Cd on Te's site in Cd3BeTe4 (I-42m) was studied in r2SCAN+rVV10 with HSE06 band edges, where its PL band width W(300 K) for electron capture by the +1 state equals 0.44 eV.
ordered Cs0.5K0.5BeBr3 (Cm) ((100) in-plane biaxial strain of +0.75%) was studied in PBEsol+D3(BJ), where its volume equals 28.3 Å³ per atom.
Within HSE06, without spin-orbit coupling, Mg7Al22O40 (Cm) is found to have a theoretical absorber energy bandgap (Eg) in the photodiode of 5.60 eV.
Within r2SCAN+rVV10, amorphous Ge25Sb25Se28Te22 (remark: a learned potential made the glass) is found to have a material density of 5.347 g cm⁻³, an E of 24.074 GPa, an average coordination number Z of 2.827, a mean bond length ⟨d⟩ of 2.662 Å and an E_form of -0.053 eV/atom.
C14H16MgN2O12 (P-1) was studied in r2SCAN+rVV10, where its volume equals 9.2 Å³ per atom. In experiments on C14H16MgN2O12 (P-1), the volume is 9.75 Å³/atom (200 K, diffraction).
CuMgZnTe3 (P-1) was studied in r2SCAN+rVV10, where its total magnetic moment per atom equals 0.00 Bohr magnetons per atom.
Within DFT-r2SCAN, CaNiGe2 (Cmcm) is found to have a stiffness matrix element C44 of 56.1 GPa, a stiffness matrix element C55 of 37.0 GPa and a stiffness matrix element C66 of 37.7 GPa.
Within DFT-r2SCAN, Be3In2O4 (P6_3/mmc) is found to have a D_calc of 3.88 g cm⁻³, an E_hull (compound itself excluded from the hull) of 228 meV/atom and an atomization energy per atom of 5.16 eV/atom.
Cr2F5 (C2/c) was studied in r2SCAN+U, where its elastic shear modulus equals 33 GPa and its E equals 81 GPa.
Bi2MgPdO6 (P2_1/c) was studied in DFT-r2SCAN, where its bulk modulus B equals 98 GPa.
Within r2SCAN+rVV10, KLa4Te5 (Immm) is found to have a Bader volume averaged over K sites of 19.6 Å^3, a Bader volume averaged over La sites of 24.9 Å^3 and a Bader volume averaged over Te sites of 45.7 Å^3.
Within DFT-HSE06, CuCrAsO6 (P4_2nm) is found to have a theoretical minimum vertical gap between the valence and conduction bands of 1.59 eV.